| Compound | Symmetry | Case | Functional | Remark | Result | experiment |
|---|---|---|---|---|---|---|
| ScZrW4 | F-43m | - | r2SCAN | - | interband ε2 at 0.5 eV 64; interband ε2 at 0.75 eV 70; interband ε2 at 1 eV 44; interband ε2 at 1.25 eV 31; interband ε2 at 1.5 eV 27; interband ε2 at 2 eV 32 | - |
| RbV₃O₆(SeO₃)₂ | P6₃ | - | HSE06 | - | theoretical smallest valence-to-conduction band separation at the same k-point 4.09 eV; theoretical band gap in the presence of spin-orbit coupling 4.02 eV | - |
| Hf₅Al₁₁ | P4mm | - | r2SCAN | - | mean atoms-in-molecules (AIM) basin volume for Hf 17.2 Å3; mean atoms-in-molecules (AIM) basin volume for Al 17.3 Å3 | - |
| NaCoMnSe₃ | P2₁/m | - | r2SCAN | - | mean atoms-in-molecules (AIM) basin volume for Na 10.2 Å3; mean atoms-in-molecules (AIM) basin volume for Co 13.1 Å3; mean atoms-in-molecules (AIM) basin volume for Mn 12.1 Å3; mean atoms-in-molecules (AIM) basin volume for Se 33.4 Å3 | - |
| Sb₅GaP₅As | Pmm2 | same cell size and shape as In₅GaP₅As | HSE06 | - | theoretical bandgap energy 0.0 eV | - |
| AgZn₂GaSe₄ | I4̄2m | F_Se center, at the chemical potential limit most favorable to the defect | r2SCAN with HSE06 band edges | - | defect formation enthalpy with the Fermi energy at midgap 1.44 eV | - |
| BiSbO4 | I41/a | - | r2SCAN+D3(BJ) | - | volume per atom 13 Å^3/atom | BiSbO4 (C2/c): volume = 12.86 Å³/atom (293 K, diffraction) |
| wurtzite gallium phosphide | - | pressurized to 6 GPa | GLLB-SC | - | reciprocal of the direction-averaged inverse hole effective mass 0.321 m0 | GaP (zincblende, F-43m) at ambient pressure: hole mass = 0.5 m_e (300 K) |
| UOF4 | R3m | electrons | HSE06+SOC | The electrons are so heavy that they may hop rather than move in bands, which the calculation assumes | Seebeck coefficient S at T = 600 K and doping concentration 1e+18 cm⁻³ -854 uV/K; Seebeck coefficient S at T = 600 K and doping concentration 1e+19 cm⁻³ -655 uV/K; Seebeck coefficient S at T = 600 K and doping concentration 1e+20 cm⁻³ -457 uV/K; Seebeck coefficient S at T = 600 K and doping concentration 1e+21 cm⁻³ -259 uV/K | - |
| aluminum phosphate (AlPO₄) | C2 | - | r2SCAN | - | optical dielectric constant 2.02; phonon contribution to the static permittivity 1.53; refractive index 1.42; optical anisotropy Δn 0.009; reflectance R (hν < Eg) 0.030; high-frequency polarizability α∞ 5.89 Å³ per formula unit | AlPO4 (P3221): electronic permittivity = 2.32 (in the basal plane, optical value quoted from Weber's handbook); AlPO4 (cristobalite type): refractive index = 1.465 (at 589 nm) |
| Fe₃Nb₃SO₁₁ | P1 | pair arrangement: intermediate | HSE06 | not the ground state; doubtful: it includes the strain energy of another functional's geometry | energy of the pair relative to the two isolated defects -0.274 eV | - |
| barium nickel vanadate (BaNi₂V₂O₈) | R3̄ | - | PBEsol+U | - | frequency ω of the strongest infrared-active mode 728 cm⁻¹; integrated IR intensity (strongest peak) 5286 km/mol; total IR intensity 9261 km/mol; ωLO,max 945 cm⁻¹ | - |
| Y₅In₂Bi | I4/mcm | - | r2SCAN | - | partial DOS of Y 4d states at EF per eV and Y atom 0.94; partial DOS of In 5s states at EF per eV and In atom 0.013; partial DOS of In 5p states at EF per eV and In atom 0.19; partial DOS of Bi 6s states at EF per eV and Bi atom 0.004; partial DOS of Bi 6p states at EF per eV and Bi atom 0.049 | - |
| Ag₂Ru₂O₇ | C2/m | - | r2SCAN | - | B/G ratio 4.97; speed of longitudinal sound waves 4.09 km/s; transverse sound velocity 1.63 km/s; average sound velocity 1.85 km/s; θD 221 K; minimum lattice thermal conductivity κ_min 0.66 W/(m·K) | - |
| In₂Al₂NP₃ | Pmm2 | -3% axial strain in the [010] direction | GFN1-xTB (tight binding) | - | strain energy 5.242 meV per atom; σ (uniaxial, tension positive) -2.666 GPa | - |
| HfRh3 | Pm-3m | - | rVV10 | - | volume per atom 16 Å^3/atom | volume = 14.96 Å³/atom (diffraction) |